First-principles data

wurtzite ZnS, +0.8% axial strain in the [0001] direction | PBEsol | isotropic shear modulus μ (Hill approximation): 34.05 GPa | E_Hill: 89.15 GPa | elastic constant C11: 126.1 GPa | elastic constant C12: 59.38 GPa | elastic constant C13: 45.09 GPa; vs lab value: unstrained ZnS (P63mc): shear modulus 33.3 GPa (single crystal), Young's modulus 87.3 GPa (single crystal), C11 122 GPa (single crystal, ultrasonic), C12 60 GPa (single crystal, ultrasonic), C13 50.9 GPa
Rh2CuBe3 (P-3m1, No. 164) | r²SCAN | crystal density: 8.07 g/cm3 | cohesive energy per atom: 4.93 eV per atom | density of states at the Fermi level: 0.13 per eV per atom